crystal  space group  system  functional  result  measured
trigonal NbTi₃La₄KO₁₅  No. 147  (01-16) surface plane  DFT-r2SCAN  surface formation energy 1.13 J/m²  -
orthorhombic ZnMgNBr  No. 24  -  DFT-r2SCAN  formation enthalpy -0.85 eV/atom  -
D022 Al₃Ti  No. 139  -  DFT-PBEsol  volume 15.6 Å³ per atom  -
Si: silicon with 2 Si added, in charge state +2, structure 15f3ba  -  -  Ours   (PBEsol)  energy difference ΔE with respect to the starting configuration -0.85 eV  -
hexagonal Ga₂Y  No. 191  at 4 GPa  DFT-r2SCAN  cell parameter a 4.125 Å; c lattice constant 4.050 Å; crystal density 6.353 g/cm³; avg. NN distance r_NN 2.630 Å; minimum first-shell coordination distance d_min of Ga 2.382 Å; longest Ga–neighbour distance in the first coordination sphere 2.382 Å  Ga2Y (P6/mmm) at ambient pressure: a = 4.211, c = 4.112 Å (diffraction)
WC-type NbN  No. 187  uniaxially strained by +2% along [11-20]  DFT (LDA)  volume 10.6 Å³ per atom  unstrained NbN (P-6m2): volume = 10.44 Å³/atom (diffraction)
orthorhombic PbCs₂O₃  No. 63  -  DFT-r2SCAN  formation enthalpy -1.35 eV/atom  -
Zr2TiSSe5  Cm  sheet, 2 layers  PBE+D3(BJ)  cleavage energy E_cl 0.49 J/m²  -
triclinic MoLi₅As₃  No. 2  -  DFT-r2SCAN  volume 18.1 Å³ per atom  -
orthorhombic Co₃P  No. 63  -  DFT-r2SCAN  formation enthalpy -0.23 eV/atom  -
tetragonal Ti₂MnO₄  No. 76  u: 5.9, double counting: following, kelvin: 600  PBEsol+DMFT at 600 K with U = 5.9 eV, paramagnetic  paramagnetic DMFT band gap 0.0 eV; largest long-lived local moment of the paramagnet along a single axis from dynamical mean-field theory 4.8 μB; highest DMFT-calculated instantaneous local moment along the quantization axis 4.83 μB  -
NbS₂  -  sheet  DFT-r2SCAN  min. optical phonon freq. at Γ (imag. as negative) 189.7 cm-1  -
rhombohedral Pd₂NaO₃  No. 166  -  HSE06+D3  computed E_g (direct) 2.05 eV; crystal density 5.64 g/cm³; formation energy with respect to competing phases 91 meV/atom  -
hexagonal Ba₄OBr₃Cl₃  No. 186  -  r2SCAN+rVV10  net magnetic moment μ 0.00 μ_B/atom  -
ZrBeGe  P63/mmc  -  anisotropic Eliashberg theory in PBEsol  critical temperature within the anisotropic Migdal–Eliashberg formalism 0.0 K  -
rock salt CdS  -  -  HSE06@PBE  computed energy band gap 1.13 eV  CdS (P63mc): band gap = 2.53 eV (298 K)
trigonal TlRbS  No. 156  -  DFT-r2SCAN  static dielectric constant ε_0 9.5  -
CdZnTe2  R3m  +2% uniaxial strain along [11-20], other dimensions held  DFT-PBE  computed lowest direct bandgap 0.541 eV  -
hieratite (K₂SiF₆)  -  at 3 GPa  HSE06@PBE  computed energy band gap 10.40 eV  K2SiF6 (Fm-3m) at ambient pressure: optical gap = 9.6 eV (powder, 7.3 K, exciton peak in synchrotron VUV luminescence excitation spectrum)
hexagonal SnMn₃  No. 194  without spin polarization  AM05  computed energy band gap 0.00 eV  -
TiB  Pnma  -  DFT-r2SCAN  volume 10.6 Å³ per atom  volume = 10.67 Å³/atom (diffraction)
NiAs-type ScTe  -  -  DFT-r2SCAN  bulk modulus 66 GPa  -
Ba2MgMoO6  Fm-3m  -  r2SCAN with independent particles and HSE06's gap  electronic contribution to the relative permittivity at the independent-particle level 4.82; ν_d 17.0; spread of the absorption onset energy E_onset between polarisations 0.00 eV; α at λ = 589 nm 0.00 per μm  -
cubic CdSe  No. 216  ε_biax = +0.8% in the (111) plane  PET-MAD-S 1.6+D3(BJ) (machine-learned potential)  lattice thermal conductivity (κ_xx + κ_yy + κ_zz)/3 at room temperature 9.333 W/(m·K); phonon thermal conductivity perpendicular to the c-axis at room temperature 9.392 W/(m·K); lattice thermal conductivity κ_L along c at room temperature 9.214 W/(m·K); mean phonon thermal conductivity κ_ph at room temperature, excluding phonon-isotope scattering 9.653 W/(m·K)  unstrained CdSe (P63mc): thermal conductivity = 7.498 W/(m K) (295 K, photopyroelectric diffusivity and effusivity); unstrained CdSe (hexagonal, point group 6mm, P63mc): thermal conductivity = 6.2 W/(m K) (single crystal, in the basal plane, 293 K), thermal conductivity = 6.9 W/(m K) (single crystal, along c, 293 K)